| crystal | symmetry | case | functional | remark | result | lab value |
|---|---|---|---|---|---|---|
| PtAsTe4 | C2/m, no. 12 | - | r²SCAN+rVV10 | - | ρλ along the worst axis 20.7 ×10⁻¹⁶ Ω m² | - |
| NiIn2 | Fddd | (010) surface, 11.7 Å film | HSE12 | doubtful: it includes the strain energy of another functional's geometry | specific surface energy 0.80 J m-2 | - |
| SrLaSn2 | Pmc21, no. 26 | - | r2SCAN | - | strontium electric field gradient (Vzz) 1.33 ×10²¹ V/m²; EFG asymmetry parameter η at the Sr site 0.39; Sr quadrupolar coupling magnitude 9.80 MHz; maximum strontium nuclear quadrupole resonance (NQR) frequency 1.61 MHz; lanthanum electric field gradient (Vzz) 5.77 ×10²¹ V/m²; EFG asymmetry parameter η at the La site 0.48 | - |
| Y2CBr2 | R-3m, no. 166 | - | r²SCAN and r²SCAN+rVV10 | - | highest polar longitudinal optical phonon frequency 547 1/cm | - |
| Cs2Ag2HfS4 | C222 | - | EV93 | - | harmonic mean of the directional hole effective masses 1.008 m_e | - |
| Nd3Tl5 | Cmcm, no. 63 | - | r2SCAN | - | ε2^inter(3 eV) 15; ε2^inter(5 eV) 6.9 | - |
| In2Ga3As2Sb3 | R3m, no. 160 | - | LDA | - | atomic volume 27.8 A^3/atom | - |
| Pd6SnTe2 (10-10) surface | P-62m, no. 189 | t_film = 6.4 Å | r2SCAN | doubtful: it includes the strain energy of another functional's geometry | specific surface energy 0.70 J m-2 | - |
| BaMg2P2 | P-3m1, no. 164 | 600 K | r²SCAN+rVV10 | - | phonon frequency at 50% of cumulative κ_lat (grain size 100 nm) 77 1/cm; phonon frequency at 90% of cumulative κ_lat (grain size 100 nm) 211 1/cm | - |
| ScCu4Cd | F-43m | - | PBEsol | - | lowest zone-centre optic mode frequency (negative when imaginary) 112.0 1/cm | - |
| Tl2PuSnSe4 | P2/m, no. 10 | - | r²SCAN+rVV10 | - | tin electric field gradient (Vzz) 1.74 ×10²¹ V/m²; EFG asymmetry parameter η at the Sn site 0.28 | - |
| cubic La2O3 | Ia-3 | Cl on O's site, in the growth that favours it most | r²SCAN with HSE06 band edges | further charges may be stable | defect formation energy at mid-gap -0.14 eV | - |
| LaAg2GaAl | P4/nmm | - | r2SCAN | - | ε2^inter(0.5 eV) 73; ε2^inter(0.75 eV) 44; ε2^inter(1 eV) 28; ε2^inter(1.25 eV) 23; ε2^inter(1.5 eV) 20; ε2^inter(2 eV) 13 | - |
| Sc4Rh3Au | P4/mmm, no. 123 | - | r2SCAN | - | DOS(EF) 0.38 per eV per atom | - |
| CaFe2O4-type calcium gallate | - | holes | HSE06 + spin-orbit coupling | - | Seebeck coefficient at 300 K and a carrier concentration of 1e+18 cm⁻³ 756 μV K⁻¹; Seebeck coefficient at 300 K and a carrier concentration of 1e+19 cm⁻³ 558 μV K⁻¹; Seebeck coefficient at 300 K and a carrier concentration of 1e+20 cm⁻³ 359 μV K⁻¹; Seebeck coefficient at 300 K and a carrier concentration of 1e+21 cm⁻³ 161 μV K⁻¹ | - |
| Sc2SnGe | P21/m | - | r2SCAN | - | wavelength of the reflectance dip 520 nm; R_min at the reflectivity dip 42 % | - |
| Fm-3m Cu(111) on Fm-3m HgF2(111) | - | - | r²SCAN+rVV10 with HSE06 band edges | this method failed a lab check: a barrier's change between two metals on one substrate | Schottky barrier Φn 0.0660 eV; Schottky barrier Φp 2.42 eV | - |
| InTe2 (20-21) surface | P-3m1, no. 164 | - | rev-vdW-DF2 | perhaps lowered by a distortion | specific surface energy 0.36 J m-2 | - |
| TaNb2 | Cmmm, no. 65 | - | r2SCAN | - | DOS within ~0.2 eV of EF 1.400 states/eV per atom | - |
| HgZnGa3As3Se2 | P1, no. 1 | - | r2SCAN | - | density ρ 5.96 g/cm^3; energy above the lowest-energy combination of other phases 27 meV atom⁻¹; E_coh 2.89 eV/atom | - |
| Sc2ZrAuN | P4/mmm | - | r2SCAN | - | scandium electric field gradient (Vzz) -6.67 ×10²¹ V/m²; EFG asymmetry parameter η at the Sc site 0.28; Sc quadrupolar coupling magnitude 35.5 MHz; maximum scandium nuclear quadrupole resonance (NQR) frequency 7.54 MHz; zirconium electric field gradient (Vzz) -14.1 ×10²¹ V/m²; EFG asymmetry parameter η at the Zr site 0.00 | - |
| Sc5MgZn4 | P4/mmm | - | r2SCAN | - | ρλ along the worst axis 18.8 ×10⁻¹⁶ Ω m² | - |
| SrIn2O4 | R-3m | on the lattice of SrBi2O4 | r²SCAN+D3(BJ) | doubtful: a control may not isolate what it is meant to, or may not be quite as described | second-order elastic constant C44 30.32 GPa | - |
| CsHg(NO3)Cl2 | P63/mmc, no. 194 | - | r2SCAN | - | cesium electric field gradient (Vzz) 8.09 ×10²¹ V/m²; EFG asymmetry parameter η at the Cs site 0.00; Cs quadrupolar coupling magnitude 0.671 MHz; maximum cesium nuclear quadrupole resonance (NQR) frequency 0.144 MHz; EFG asymmetry parameter η at the N site 0.00 | - |
| CdZn2S2Se | Cm, no. 8 | Ag dopant on a Cd site (Ag(Cd)) (next to 4 S), substituted fraction x = 1/6 | HSE06 | - | calculated largest Eg near the Fermi energy 2.219 eV; calculated gap between the highest occupied and lowest unoccupied levels 0.000 eV | - |
| AlN (aluminum nitride) | - | (10-10) in-plane biaxial strain of -2.4% | PBEsol+D3(BJ) | - | atomic volume 10.0 A^3/atom | unstrained AlN (P63mc): volume = 10.43 Å³/atom (diffraction) |
| Al4SnSiSe2 | I-4, no. 82 | - | PET-OMat-S (machine-learned potential) | - | ΔEf -0.25 eV/atom | - |
| KHgCdCl5 | C2/c, no. 15 | - | r²SCAN+rVV10 | - | ΔEf -1.40 eV/atom | - |
| Rb2FeF5 | P4/mmm, no. 123 | - | r²SCAN+U | - | gap to the next-higher conduction band in the same spin channel 0.00 eV; mh* (DOS) 30 m_e; effective density of states in the valence band at 300 K 4.2e+21 per cm³; E(VB) − E(VB−1) in the spin channel of the valence-band maximum 0.93 eV | - |
| Sc5NbRu6 | Immm, no. 71 | - | r2SCAN | - | mean Bader basin volume V_Bader of Sc 9.9 Å³; mean Bader basin volume V_Bader of Nb 13.6 Å³; mean Bader basin volume V_Bader of Ru 21.8 Å³ | - |
| Sc3CoPd2 | P4/mmm, no. 123 | - | PBEsol | - | lowest zone-centre optic mode frequency (negative when imaginary) 78.12 1/cm | - |
| Ag2Te17 | C2, no. 5 | temperature: 600, bands: hse06, carriers: electrons, doping: 19 | perturbation theory (r²SCAN) | - | AMSET input high-frequency relative permittivity 27.7 | - |